DFT results

Calculations on U2CeK3S6 (C2/m, No. 12) with r2SCAN+rVV10 yield a mean Bader charge on potassium atoms of 0.80 e, a mean Bader charge on cerium atoms of 1.82 e, a mean Bader charge on uranium atoms of 1.94 e and a mean Bader charge on sulfur atoms of -1.35 e.
Calculations on C15 HfMo2(110)/rhombohedral NaInSe2(01-12) with r2SCAN+rVV10 yield a minimum atom–atom distance between film and substrate of 2.58 angstrom and an interface dipole potential step ΔV of -0.523 eV.
With RPA@r2SCAN, we obtain for cubic double perovskite TaCrSr2O6 (nonmagnetic calculation) a ΔE vs. ferromagnetic start of 1487 meV per Cr atom.
Calculations on Nd3Si2O8Cl (C2/c, No. 15) with r2SCAN yield a root-mean-square displacement of oxygen atoms along a at 298 K of 0.092 angstrom, an RMS atomic displacement (O, b axis, 298 K) of 0.083 angstrom, a root-mean-square displacement of oxygen along the c axis at 298 K of 0.081 angstrom, a root-mean-square displacement of chlorine atoms along a at 298 K of 0.096 angstrom, an RMS atomic displacement (Cl, b axis, 298 K) of 0.100 angstrom and a root-mean-square displacement of chlorine along the c axis at 298 K of 0.230 angstrom.
With r2SCAN, we obtain for GaPd3Ca2Ge4 (P-4m2, No. 115) a product of resistivity and electron mean free path along the least favourable axis of 22.4 ×10⁻¹⁶ Ω m².
With r2SCAN+rVV10, we obtain for C13H14FNO2S2Si (P-1, No. 2) a V_zz at the N nucleus of -8.68 ×10²¹ V/m², a (V_xx − V_yy)/V_zz at the N site of 0.20, a size of the N NMR quadrupolar coupling C_Q of 4.29 MHz, a highest ν_NQR(N) of 3.44 MHz, a V_zz at the Si nucleus of 4.14 ×10²¹ V/m² and a (V_xx − V_yy)/V_zz at the Si site of 0.09.
With r2SCAN + spin-orbit coupling, we obtain for holes in Hf2ZrNi4Sb4 (I-42m) (remark: The undoped crystal's own electrons and holes change the coefficient by 10 μV/K or more up to 10¹⁸ per cm³ at 600 K and up to 10¹⁹ at 900 K, and the second set's often at heavier doping and lower temperature too. Those values, of which some even have their sign reversed, hang on the gap, and on giving electrons and holes the same relaxation time. HSE06 gives these bands a gap of 0.87 eV) a (PF/τ)_max (300 K) of 25 ×10¹⁰ W/(m K² s), a (PF/τ)_max (600 K) of 49 ×10¹⁰ W/(m K² s) and a (PF/τ)_max (900 K) of 60 ×10¹⁰ W/(m K² s).
With r2SCAN, we obtain for Nb2TiB6 (P6/mmm, No. 191) an ε″ (interband, 3 eV) of 11 and an ε″ (interband, 5 eV) of 10.
Calculations on RhNiFe2 (I4/mmm, No. 139) with r2SCAN yield a heat of formation of -0.11 eV/atom.
Calculations on laihunite (Fe3Si2O8) with r2SCAN+U and HSE06 yield a highest infrared-active longitudinal optical mode frequency of 1048 cm^-1.
With r2SCAN+rVV10 with HSE06 band edges, we obtain for a V_Sb center in Au3K3Sb2 (R-3m, No. 166) a (1+/0) donor level above the valence band of 1.38 eV and a (1+/0) donor level below the conduction band of 0.01 eV.
With r2SCAN, we obtain for Ga4PBi2Sb (R3m, No. 160) a heat of formation of -0.11 eV/atom.
Calculations on AlMg4Ca5 (P4/mmm, No. 123) with r2SCAN yield a bulk elastic modulus of 29 GPa.
Calculations on δ-AuSn (P63/mmc) with PBEsol yield a min. optical phonon freq. at Γ (imag. as negative) of 53.40 cm^-1.
Calculations on PuULa2N6 (P2_1/c, No. 14) with r2SCAN yield a conduction-band effective mass of 4.00 m₀.
Calculations on LiRh2Zr (P4/mmm, No. 123) ([110], [001] shear strain component = +3.6%) with MACE-MPA-0 (machine-learned potential) yield an elastic strain energy of 4.351 meV/atom and a shear stress of 2.511 GPa.
Calculations on Ga3PdRu2Sc3 (P-62m, No. 189) with r2SCAN yield an ε″ (interband, 3 eV) of 14 and an ε″ (interband, 5 eV) of 9.0.
Calculations on Sn2RuLa4 (C2/m, No. 12) with r2SCAN yield a shear elastic modulus of 19.8 GPa, an E of 52.9 GPa, a Poisson's coefficient ν of 0.33, a calculated density of 6.86 g/cc, an incompressibility K of 51.6 GPa and a universal elastic anisotropy index of 0.96.
Calculations on ZrTiAs2 (P-3m1) with HSE06 yield a D(E) averaged from about 0.2 eV below to about 0.2 eV above E_F of 0.267 states/eV per atom.
Calculations on Fe2W4O11Te2 (Cmmm) with r2SCAN yield a largest site-resolved magnetic moment of 2.99 μB, a μ_0M of 0.00 T, a Fermi-level spin polarization magnitude of 0.00 % and an energy gain of the FM state over the most stable alternative spin configuration of -64 meV per magnetic atom.
Calculations on Sn on Ta's site in Li2TaNbO6 (R3) with the study of a defect (r2SCAN, along one configuration coordinate) yield a full width at half maximum of the defect emission at room temperature of 0.72 eV and a total Huang-Rhys (HR) factor of the defect centre of 23.9.
With mTASK, we obtain for COSe (R3m, No. 160) (in the COS lattice) a calculated band gap of 5.42 eV.
Calculations on the hexagonal Tm(10-10)/tetragonal SrMoO4(001) interface with r2SCAN+rVV10 with HSE06 band edges (remark: this method failed a lab check: a barrier's change between two metals on one substrate; 4f levels left out) yield an n-type Schottky barrier of 0.46 eV and a p-type Schottky barrier of 4.72 eV.
Calculations on gillespite I (FeBaSi4O10) with r2SCAN+U yield a heat of formation of -3.00 eV/atom.
With HSE06 + spin-orbit coupling, we obtain for conduction-band electrons in Lu2Ge2O7 (P4_12_12, No. 92) a (PF/τ)_max (300 K) of 2.6 ×10¹⁰ W/(m K² s), a (PF/τ)_max (600 K) of 7.4 ×10¹⁰ W/(m K² s) and a (PF/τ)_max (900 K) of 14 ×10¹⁰ W/(m K² s).
Calculations on KCl with r2SCANh (remark: without LO-TO splitting) yield a top zone-centre optical mode of 145 cm^-1. In the lab, KCl (Fm-3m) shows a highest zone-centre phonon of 145.4 cm⁻¹.
Calculations on PbCu2Se2O6Br2 (Cmcm, No. 63) with r2SCAN+U yield an absolute local spin moment on Cu including SOC of 0.71 μB.
Calculations on K4CoMo4O15 (P-1) with r2SCAN+U yield a NN Mo–O separation of 1.73 angstrom, a NN Co–O separation of 2.07 angstrom and a NN K–O separation of 2.62 angstrom.
With r2SCAN+rVV10, we obtain for C26H46O4 (P-1, No. 2) a volume per atom of 7.7 A^3/atom.
With r2SCAN with HSE06's shift, we obtain for amorphous germanium-tellurium-selenium (21 at.% Ge, 52 at.% Te and 27 at.% Se) (remark: a learned potential made the glass; this method failed a lab check: Tauc gap, between like materials) a calculated Tauc bandgap E_g of 0.762 eV.
Calculations on Al6Mn2Cr6ZrY3C6 (Cm, No. 8) (double counting: fixed, bands: pbesol, kelvin: 600) with PBEsol+DMFT at 600 K with a fixed double counting, paramagnetic yield a charge gap of the paramagnetic DMFT solution of 0.0 eV, a mass enhancement m*/m from DFT+DMFT of 1.68, a linear specific-heat coefficient γ (DMFT, per f.u.) of 93.0 mJ/(mol K²), a largest PM-state long-lived site magnetic moment along one axis calculated with DMFT of 0.96 μB and a max. local √⟨m_z²⟩ (DMFT) of 2.21 μB.
Calculations on Ba2GeSb4S10 (P42/mbc) (at 300 K) with r2SCAN+rVV10 yield a frequency below which phonons contribute 50% of κ_L of 23 cm^-1 and a frequency below which phonons contribute 90% of κ_L of 77 cm^-1.